First-principles data

r2SCAN+rVV10 run on Bi2OS2 [P4/nmm], pressurized to 2 GPa finished: calculated E_g = 1.03 eV; vs observed: Bi2OS2 (tetragonal layered, CeOBiS2 type, P4/nmm) at ambient pressure: band gap 0.99 eV (powder, diffuse reflectance)
r²SCAN run on Ga3AlP4 [I-42m] finished: Fröhlich polaron coupling constant for holes = 0.262, polaron binding energy for holes = 13 meV, average LO phonon energy = 51 meV
HSE06 with spin-orbit coupling where it matters, over all directions run on GeOsS [P212121], carriers: electrons finished: CBM effective mass = 1.17 m0
r2SCAN with HSE06 band edges run on Tb3WO6(BO3) [P63], vacant Tb site (remark: further charges may be stable) finished: non-4f unpaired-electron count for net charge +2 = 1, non-4f unpaired-electron count for net charge +1 = 0.00, non-4f unpaired-electron count for net charge -1 = 0.00, non-4f unpaired-electron count for net charge -2 = 1, non-4f unpaired-electron count for net charge -3 = 0.00
r²SCAN run on CaYGa4 [I-4m2] finished: distance between nearest gallium atoms = 2.42 Å, nearest-neighbour bond length d(Ca–Ga) = 3.20 Å, nearest-neighbour bond length d(Y–Ga) = 3.20 Å
r2SCAN+rVV10 with HSE06 band edges run on Cs2RbInP2 [Ibam], Rb on the In site, defect formation energy minimized over growth conditions (remark: further charges may be stable) finished: formation energy in the +2 charge state with the Fermi level at the valence band maximum = 2.03 eV, formation energy in the +1 charge state with the Fermi level at the valence band maximum = 2.10 eV, formation energy in the 0 charge state with the Fermi level at the valence band maximum = 2.56 eV, formation energy in the -1 charge state with the Fermi level at the valence band maximum = 2.94 eV, formation energy in the -2 charge state with the Fermi level at the valence band maximum = 3.92 eV
MACE-MPA-0 (machine-learned potential) run on HfTi2MoN4 [P3m1] (remark: without LO-TO splitting) finished: highest optical phonon frequency at Γ = 595 cm^-1
r2SCAN+rVV10 with HSE06 band edges run on Ge4Se9 [Pca21], Cl-for-Se substitution, Wyckoff position 4a (0.15, 0.34, 0.48) finished: unpaired electron number in the q = +1 state = 0.00, unpaired electron number in the q = 0 state = 1, unpaired electron number in the q = -1 state = 0.00